First-principles data

Calculations on ZrNH (space group P$\bar{6}$2m) with HSE06 yield a computed minimum vertical gap between the valence and conduction bands of 1.97 eV. With HSE06, we obtain for NiTi2O5 (space group C2/c) a computed minimum vertical gap between the valence and conduction bands of 3.81 eV. Calculations on BiCuO2 (space group P21/m) with HSE06 yield a computed minimum vertical gap between the valence and conduction bands of 2.18 eV. Calculations on K2Ce(PO4)2 (space group I41/amd) (on the r2SCAN structure) with DD-r2SCANH with spin-orbit coupling yield a computed minimum vertical gap between the valence and conduction bands of 4.69 eV. In the lab, K2Ce(PO4)2 (P21/c) shows a band gap of 2.46 eV (optical absorption). Calculations on C2H3N (space group P21/c) with HSE06 yield a computed minimum vertical gap between the valence and conduction bands of 8.29 eV and a computed E$_{gap}$ with SO coupling of 8.19 eV. Calculations on In2GeS4 (space group Pnma) with HSE06 yield a computed minimum vertical gap between the valence and conduction bands of 1.29 eV and a computed E$_{gap}$ with SO coupling of 1.29 eV. With HSE06, we obtain for KBaVO4 (space group Pnma) a computed minimum vertical gap between the valence and conduction bands of 5.65 eV and a computed E$_{gap}$ with SO coupling of 5.64 eV. Calculations on Cs$_3$(NH$_3$)$_4$H$_3$ (space group I$\bar{4}$3d) with HSE06 yield a computed minimum vertical gap between the valence and conduction bands of 5.23 eV and a computed E$_{gap}$ with SO coupling of 5.20 eV. Calculations on V3MoO6 (space group R3) with HSE06 yield a computed minimum vertical gap between the valence and conduction bands of 1.96 eV. With HSE06, we obtain for CaMnI$_4$ (space group C2/m) a computed minimum vertical gap between the valence and conduction bands of 3.75 eV and a computed E$_{gap}$ with SO coupling of 3.60 eV. With r2SCAN+rVV10, we obtain for C6H16Cl2N2Pd (space group Cc) a computed minimum vertical gap between the valence and conduction bands of 2.73 eV. Calculations on wurtzite ZnS (space group P63mc) (on the r2SCAN structure) with G0W0 from HSE06 yield a computed minimum vertical gap between the valence and conduction bands of 4.03 eV. In the lab, it shows a band gap of 3.91 eV (2H, 2 K, gap at Gamma). Calculations on Li$_2$BeS$_2$ (space group I$\bar{4}$2d) with HSE06 yield a computed minimum vertical gap between the valence and conduction bands of 4.64 eV, a crystal density of 1.85 g cm⁻³ and an energy above the convex hull of competing phases of 56 meV/atom. With r²SCAN, we obtain for KRhTeO$_6$ (space group P312) a computed minimum vertical gap between the valence and conduction bands of 0.50 eV and a computed E$_{gap}$ with SO coupling of 0.40 eV. Calculations on Dy$_2$CdGe$_4$O$_{12}$ (space group P$\bar{1}$) with HSE06 (remark: 4f levels left out) yield a computed minimum vertical gap between the valence and conduction bands of 4.75 eV. Calculations on Sc$_2$O$_2$(SeO$_3$) (space group P2$_1$/c) with HSE06 yield a computed minimum vertical gap between the valence and conduction bands of 5.88 eV and a computed E$_{gap}$ with SO coupling of 5.82 eV.